{"formula": "HfW₃O₈", "sg": "P3m1", "xc": "DFT (r2SCAN)", "V/N [Å^3/atom]": 11.5}
{"formula": "Hf₄InAsN₂", "sg": "P6̄m2", "xc": "DFT (r2SCAN)", "V/N [Å^3/atom]": 16.0}
{"formula": "Mg2HgCd2S5", "sg": "I-4m2", "case": "at 1.5 GPa", "xc": "DFT-PBEsol", "V/N [Å^3/atom]": 23.4}
{"formula": "ZrNbAl6", "sg": "P4/mmm", "xc": "DFT (r2SCAN)", "V/N [Å^3/atom]": 16.6}
{"formula": "Y₃ScZn", "sg": "Cmcm", "xc": "DFT (r2SCAN)", "V/N [Å^3/atom]": 27.2}
{"formula": "Sr₄CrFeO₆", "sg": "C2/m", "case": "-0.8% [001] uniaxial strain", "xc": "DFT-PBEsol", "remark": "doubtful", "V/N [Å^3/atom]": 14.0}
{"formula": "W₄MnSi₂", "sg": "I4/mcm", "xc": "DFT (r2SCAN)", "V/N [Å^3/atom]": 14.1}
{"formula": "AcVO₃", "sg": "Imma", "xc": "r2SCAN+U", "V/N [Å^3/atom]": 12.6}
{"formula": "US2O9", "sg": "P-1", "xc": "r2SCAN+rVV10", "V/N [Å^3/atom]": 13.7}
{"formula": "MnPd7P2", "sg": "I4/mmm", "xc": "DFT (r2SCAN)", "V/N [Å^3/atom]": 15.1}
{"formula": "NiPd₃", "sg": "Pm3̄m", "xc": "DFT (r2SCAN)", "V/N [Å^3/atom]": 14.0}
{"formula": "ordered LiSr₂Mg₀.₅Zn₁.₅GaN₄", "sg": "P1", "xc": "DFT (r2SCAN)", "V/N [Å^3/atom]": 13.4}
{"formula": "MoSn₂S₄Se₂", "sg": "C2/m", "case": "+1% biaxial strain parallel to (001)", "xc": "rev-vdW-DF2", "V/N [Å^3/atom]": 22.6}
{"formula": "open-framework Si (Si24)", "sg": "Cmcm", "xc": "BEEF-vdW", "V/N [Å^3/atom]": 21.9, "experiment": "Si (Fd-3m): volume = 20.02 Å³/atom (diffraction)"}
{"formula": "C15H18ClNO4S", "sg": "P21", "xc": "r2SCAN+rVV10", "V/N [Å^3/atom]": 9.9}
{"formula": "PuGa", "sg": "I4/mmm", "case": "+0.75% [110] uniaxial strain", "xc": "DFT (LDA)", "remark": "doubtful: it relaxed to a cell whose proportions differ from the given one's by over 8%", "V/N [Å^3/atom]": 18.7}
{"formula": "UCuGa", "sg": "P6̄2m", "xc": "DFT-PBEsol", "V/N [Å^3/atom]": 17.2}
{"formula": "ScHgAl", "sg": "F-43m", "xc": "SCAN", "V/N [Å^3/atom]": 21.6}
{"formula": "GeRuTeO₇", "sg": "P2₁/c", "xc": "r2SCAN+rVV10", "V/N [Å^3/atom]": 10.3}
{"formula": "Al4Ge3", "sg": "P-4m2", "xc": "DFT (r2SCAN)", "V/N [Å^3/atom]": 19.1}
{"formula": "Sr₂SiF₈", "sg": "C2/m", "case": "+1% [001] uniaxial strain", "xc": "r2SCANh", "V/N [Å^3/atom]": 14.1}
{"formula": "marcasite FeS₂", "sg": "Pnnm", "xc": "DFT (r2SCAN)", "V/N [Å^3/atom]": 13.5, "experiment": "volume = 13.61 Å³/atom (diffraction)"}
{"formula": "PbSi₇", "sg": "P3m1", "xc": "PET-OMAD-S (machine-learned potential)", "V/N [Å^3/atom]": 22.0}
{"formula": "Y2HfO5", "sg": "Pnma", "xc": "DFT (r2SCAN)", "V/N [Å^3/atom]": 13.7}
{"formula": "Rh₂BiSb", "sg": "P2₁/m", "xc": "r2SCAN+D4", "V/N [Å^3/atom]": 19.9}
{"formula": "Mo2AsP", "sg": "Pmm2", "case": "2 + 2 superlattice", "xc": "MACE-MPA-0 (machine-learned potential)", "V/N [Å^3/atom]": 15.1}
{"formula": "BaAuBi", "sg": "I4₁md", "xc": "r2SCAN+rVV10", "V/N [Å^3/atom]": 32.7, "experiment": "BaAuBi (P63/mmc): volume = 31.84 Å³/atom (diffraction)"}
{"formula": "MgGa₃OS₄Cl", "sg": "P3̄m1", "xc": "r2SCAN+rVV10", "V/N [Å^3/atom]": 19.0}
{"formula": "cristobalite-type PNO", "sg": "I2₁2₁2₁", "case": "-1% biaxial strain parallel to (010)", "xc": "DFT (r2SCAN)", "V/N [Å^3/atom]": 12.1}
{"formula": "TiFeH", "sg": "Pmma", "xc": "DFT-PBEsol", "V/N [Å^3/atom]": 9.1}
{"formula": "KPu₄S₈", "sg": "C2/m", "xc": "r2SCAN+rVV10", "V/N [Å^3/atom]": 32.3}
{"formula": "Ba₂Gd(CO₃)₂F₃", "sg": "Pbcn", "xc": "DFT (r2SCAN)", "V/N [Å^3/atom]": 14.1, "experiment": "volume = 14.06 Å³/atom (diffraction)"}